First-principles data

Crystal	Symmetry	Case	Functional	Remark	Result	lab value
NiPd₃Au₂Sn₈	Pm	-	PET-OMat-S (machine-learned potential)	-	bulk modulus B_0 78 GPa	-
AgGa5Se8	P-42m	-	r2SCAN+rVV10	-	electron effective mass in the ab plane 0.16 mₑ; electron effective mass along c 0.20 mₑ	-
Ti₂VNi	P4/mmm	-	r²SCAN	-	unscreened intraband plasma energy 2.99 eV; lowest bare plasma energy over all polarisations 2.76 eV; first (lowest) plasmon energy 15.61 eV; negative of the ratio of the real to the imaginary part of the permittivity at 633 nm 0.19; solar-weighted absorptance of an optically thick sample 40 %; luminous transmittance of a 10 nm thick film 27 %	-
Cu3CrS4	I-42m	-	r²SCAN	-	reflectance dip wavelength 660 nm; reflectance at the dip minimum 30 %	-
ZnCdGe₂P₂As₂	C2	-	PET-OMAD-S (machine-learned potential)	-	bulk modulus B_0 68 GPa	-
Cs11LiMn4O16	I-42m	-	r2SCAN+U	-	E_above_hull 5 meV per atom; mass density 4.70 g/cm^3	-
TiO (titanium monoxide)	P6̄2m	-	r²SCAN	-	magnetic moment 0.00 μ_B/atom	-
Ag₂CdSiSe₂S₂(001) slab	C2	terminated by half a layer of Cd over Se, from the bulk band edges	r²SCAN	-	surface electron affinity (EA) 4.44 eV	-
Ca₅Al₂Bi₆	Pbam	-	r2SCAN+rVV10	-	calculated bandgap energy 0.16 eV	-
Ti2TeSe6	C2/m	electrons	r2SCAN with spin–orbit coupling	The undoped crystal's own electrons and holes change the coefficient by 10 μV/K or more up to 10¹⁹ per cm³ at 300 K, up to 10²⁰ at 600 K and up to 10²¹ at 900 K, and the second set's often at heavier doping and lower temperature too. Those values, of which some even have their sign reversed, hang on the gap, and on giving electrons and holes the same relaxation time. r2SCAN usually makes a gap too narrow. HSE06 gives these bands a gap of 0.38 eV	peak τ-scaled power factor σS²/τ at room temperature under the constraint abs(S) ≥ 100 μV K⁻¹ 17 ×10¹⁰ W/(m K² s)	-
rock salt barium oxide	Fm3̄m	-0.5% biaxial strain in the (110) plane	r²SCAN	without LO-TO splitting	maximum zone-center phonon frequency (no LO-TO splitting) 117 cm-1	unstrained BaO (Fm-3m): highest zone-centre phonon = 146 cm⁻¹ (infrared TO mode)
K₂Al₂Sb₃	P2₁/c	-	r2SCAN+rVV10 shifted to the HSE06 gap	-	index of refraction along c at a wavelength of 589 nm 3.12; RI at 589 nm (along a) 3.50; real part of the refractive index for E ∥ b at 589 nm 3.71	-
ZrPtSi2	Cmcm	As substituting for Si (3-fold site), 1 in 36	HSE06	-	substitutional energy 0.81 eV	-
CaPdAgPb2	I-4m2	-	HSE06	doubtful: it includes the strain energy of another functional's geometry	formation enthalpy -0.30 eV atom⁻¹	-
RuCu5Zn6	Immm	99Ru Mössbauer spectrum	r²SCAN	-	Ru IS vs. Ru metal -0.53 mm/s; nuclear quadrupole coupling constant of ruthenium -0.21 mm/s; Ru-site V_zz -2.72 ×10²¹ V/m²; asymmetry parameter of the electric field gradient at Ru 0.61	-
CsHgBr₃	P3₁21	-	r2SCAN and r2SCAN+rVV10	-	largest linear electro-optic coefficient 3.43 pm/V; largest EO figure of merit n³r 26.9 pm/V; highest n³r normalized by the relative permittivity in the field direction 2.06 pm/V	-
Ca₅Au₃	P6₃/mcm	-	r²SCAN	-	reflectivity at 450 nm 75 %; reflectivity at 550 nm 77 %; reflectivity at 633 nm 75 %; reflectivity at 650 nm 75 %	-
K₂BaMnBr₆	P2₁/c	-	r2SCAN+U+rVV10	-	calculated bandgap energy 4.31 eV	-
AgMn₂SnCl₈	P2/m	-	r2SCAN+U	-	atomic volume 24.3 Å3/atom	-
LiBaGe₂	Pnma	-	r2SCAN+rVV10	-	bulk modulus B_0 41 GPa	-
Sc2TeSe	P-6m2	-	r²SCAN	-	Fermi-level DOS including spin-orbit effects 0.59 per eV per atom	-
α-quartz SiO2	P3221	C on O's site next to N on O's site	PBE0	C_O–N_O(-1) has rearranged away from the named sites; C_O–N_O(-1) may not be converged; C_O–N_O(-3) may not be converged	ε(-/3-) − E_v 7.00 eV	-
Lu₃Pt₄	R3̄	-	r²SCAN	-	Fermi-level DOS including spin-orbit effects 0.34 per eV per atom; cohesive energy with SOC 6.01 eV atom⁻¹	-
SbNS₂Cl₆	Immm	-	PET-OMat-S+D3(BJ) (machine-learned potential)	-	lowest zone-centre optic mode frequency (negative when imaginary) -25.12 cm-1	-
Y₂UAs₃	I4/mmm	-	r²SCAN	-	calculated bandgap energy 0.00 eV	-
SrFe₂(SO₃)₄	P2/m	-	r2SCAN+U	-	effective hole mass 6° away from the [101̄] direction 3.0 mₑ; effective hole mass 5° away from the [101] direction 6.6 mₑ; effective mass of holes in the b direction 17 mₑ	-
La₃Ni₃Al	Cmcm	-	r²SCAN	-	elastic stiffness constant C11 85.2 GPa; elastic stiffness constant C12 73.4 GPa; elastic stiffness constant C13 60.3 GPa; elastic stiffness constant C22 71.0 GPa; elastic stiffness constant C23 51.1 GPa; elastic stiffness constant C33 81.4 GPa	-
Ca₂AlF₈	C2/m	-	r²SCAN	-	μ_0M 0.084 T	-
MnGeO₃ (manganese metagermanate)	Pbca	-	r2SCAN+D3	D3 may have made this false	atomic volume 12.1 Å3/atom	volume = 12.07 Å³/atom (diffraction)
YTaN₂	R3̄m	-	r²SCAN	-	Fermi-level DOS including spin-orbit effects 0.32 per eV per atom; cohesive energy with SOC 6.84 eV atom⁻¹	-
CsLu7S11	Cmce	-	GGA-PBE	-	formation enthalpy -2.01 eV atom⁻¹	-
hexagonal Ti₂InN(0001) on an α-W(110) substrate	-	-	r2SCAN+rVV10	-	W_sep 5.34 J m⁻²; shortest interatomic distance across the interface 2.58 angstrom; work function difference (film minus the substrate) -0.0537 eV	-